TbNi₁₂B₆ (R3̄m) by DFT-r2SCAN -> plasma frequency 3.34 eV, rms Fermi velocity 3.02 ×10⁵ m/s, resistivity times mean free path 13.8 ×10⁻¹⁶ Ω m², lowest plasma frequency 3.21 eV, highest plasma frequency 3.58 eV, resistivity times mean free path along best axis 12.3 ×10⁻¹⁶ Ω m²
MgGeP (P3̄m1) by DFT-r2SCAN -> mean Bader basin volume (Mg) 6.6 Å³, mean Bader basin volume (Ge) 23.2 Å³, mean Bader basin volume (P) 37.8 Å³
Ca₂HgSe₃ (Cc) by DD-r2SCANH with spin-orbit coupling -> calculated band gap 3.07 eV
LaCoZnGa₂ (P4/mmm) by DFT-r2SCAN -> electrons per atom (filled shells, Zn 3d) 9.9, band centre from the Fermi level (filled shells, Zn 3d) -7.41 eV, electrons per atom (filled shells, Ga 4s) 1.2, band centre from the Fermi level (filled shells, Ga 4s) -6.52 eV, electrons per atom (filled shells, Ga 4p) 2.2, band centre from the Fermi level (filled shells, Ga 4p) -2.93 eV
In₂W₃O₁₂ (Pm) by DFT-r2SCAN -> volume 21.2 Å³/atom; vs experiment: In2W3O12 (Pbcn): volume 18.38 Å³/atom (diffraction)
P4/nmm WO3(001) on Pm-3m Sr3BiN(100) by r2SCAN+rVV10 -> work of separation 2.03 J/m², shortest distance across 2.10 Å, interface dipole 4.85 eV
YPd₂Ag₃ (P6/mmm) by DFT-r2SCAN -> nearest neighbours (Ag–Ag) 2.68 Å, nearest neighbours (Pd–Ag) 2.78 Å, nearest neighbours (Y–Pd) 3.09 Å
zinc-blende ZnS (F-43m) by DFT-HSE06 -> calculated band gap 3.38 eV; vs experiment: band gap 3.6 eV (sphalerite, at Γ)
Au2InSn (Pmmn) by DFT-r2SCAN -> resistivity times mean free path along worst axis 15.4 ×10⁻¹⁶ Ω m²
Cs3CdPu2S6 (C2/m) by r2SCAN+rVV10 -> mean Bader charge (Cs) 0.78 e, mean Bader charge (Cd) 1.02 e, mean Bader charge (Pu) 1.93 e, mean Bader charge (S) -1.21 e
Ti₂Ni₃Si₄ (Cmce) by DFT-r2SCAN -> reflectance (450 nm) 46 %, reflectance (550 nm) 48 %, reflectance (633 nm) 50 %, reflectance (650 nm) 50 %
MnRh4In3 (P4/mmm) by DFT-r2SCAN -> interband ε2 (3 eV) 13, interband ε2 (5 eV) 8.0
Cr₄SnS₈ (F4̄3m), ↑↑ spin arrangement by DFT (LDA) -> net moment 0.88 μB/atom
Mn₂ZrWO₈ (Cmmm) by r2SCAN+U -> distance to the next valence band of its spin 0.43 eV
ordered Hg₀.₇₅Cd₀.₂₅S (I4̄2m), Ho_Hg, Wyckoff position 4d (0, 0.5, 0.25), growth conditions most favorable for the defect by r2SCAN+rVV10 with HSE06 band edges -> formation energy with Fermi level in mid gap 0.38 eV
HfZr₅N₆ (P4/mmm) by DFT-PBEsol -> bulk modulus 272 GPa
VSe₂ (F4̄3m) by r2SCAN+rVV10 -> net moment 0.38 μB/atom
FeNi₂Rh (I4̄m2) by DFT-r2SCAN -> states at the Fermi level per eV per atom of its element (Fe 3d) 0.46, states at the Fermi level per eV per atom of its element (Ni 3d) 0.82, states at the Fermi level per eV per atom of its element (Rh 4d) 0.60
C₉H₁₀N₂O (P1̄) by r2SCAN+rVV10 -> energy of formation -0.13 eV/atom
LaTi2B2 (I4/mmm) by MACE-MPA-0 (machine-learned potential) -> energy of formation -0.15 eV/atom
Sr₂Rh₄Bi₃Sb (P4̄m2) by DFT-r2SCAN -> states at the Fermi level per eV per atom of its element (Sr 4d) 0.35, states at the Fermi level per eV per atom of its element (Rh 4d) 0.64, states at the Fermi level per eV per atom of its element (Bi 6s) 0.048, states at the Fermi level per eV per atom of its element (Bi 6p) 0.38, states at the Fermi level per eV per atom of its element (Sb 5s) 0.067, states at the Fermi level per eV per atom of its element (Sb 5p) 0.37
La₂CuPtO₆ (P2₁/m) by DFT-r2SCAN -> cohesive energy with spin-orbit coupling 5.66 eV/atom
film of copper gallium diselenide (110) on zinc germanium arsenide (110) by DFT-HSE06 (remark: not checked against measurements) -> valence offset (film less substrate) -0.37 eV, conduction offset (film less substrate) -0.04 eV
ordered In₀.₂₅Al₀.₇₅As (P4̄3m), holes by r2SCAN+SOC -> Seebeck coefficient at 600 K (doping 1e+18 per cm³) 623 μV/K, Seebeck coefficient at 600 K (doping 1e+19 per cm³) 426 μV/K, Seebeck coefficient at 600 K (doping 1e+20 per cm³) 238 μV/K, Seebeck coefficient at 600 K (doping 1e+21 per cm³) 99 μV/K